DFT results

DFT (r2SCAN) predicts that CaCuTiP3O12 (#161) has a calculated E_gap of 0.99 eV.
DFT (PBEsol) gives In2Ga3N4Sb (#8) a calculated E_gap of 0.00 eV.
hybrid DFT (HSE06) predicts that C6H8Cl4N4Pd (#14) has a calculated E_gap of 3.09 eV.
hybrid DFT (HSE06) gives CdInPS (Pmn21) a calculated E_gap of 1.51 eV.
GW (G0W0 from PBE) predicts that GaP (R-3m) has a calculated E_gap of 1.28 eV. As measured, GaP (phase not stated) has a band gap of 2.2 eV (indirect, at 0 or 4 K).
hybrid DFT (HSE06) predicts that Pd5FeSb (#123) (under uniaxial strain of -2.25% in the [110] direction) has a calculated E_gap of 0.00 eV.
DFT (PBEsol) predicts that CrAl12 (Im-3) has a calculated E_gap of 0.00 eV.
DFT (r2SCAN) gives PtIr9V2 (#123) a calculated E_gap of 0.00 eV.
hybrid DFT (HSE06) predicts that Cu2SiS3 (Cmc21) has a calculated E_gap of 2.39 eV. Experiment gives Cu2SiS3 (phase not stated) a band gap of 2.56 eV.
DFT (r2SCAN) predicts that Sc9O3N7 (#8) has a calculated E_gap of 1.12 eV.
HSEsol predicts that a (10-10)-oriented AlZn2PdY4 surface (#166) (7.2 Å thick) has a calculated E_gap of 0.00 eV.
hybrid DFT (HSE06) gives CuRb2Br2Cl2 (#64) a calculated E_gap of 2.37 eV. Measurements on it find an optical gap of 1.88 eV (powder, called the band gap by the source).
evGW0@r2SCAN gives SbSe2S3F (#1) (constrained to the AsSe2S3F lattice) a calculated E_gap of 1.60 eV.
hybrid DFT (HSE06) predicts that CuMnHfSe4 (Imma) has a calculated E_gap of 0.00 eV.
DFT (r2SCAN) predicts that Sc6Bi3As2Te (C2/m) has a calculated E_gap of 0.00 eV.
DFT (r2SCAN) gives SrGaAsO (P63mc) a calculated E_gap of 1.78 eV.